Table 5. First ionization energy of some elements
Element	IE (eV)
Br	11.81
Kr	14.00
Rb	4.18
Sr	5.69
Y	6.22
Zr	6.63
Nb	6.76
Mo	7.09
Tc	7.12
Ru	7.36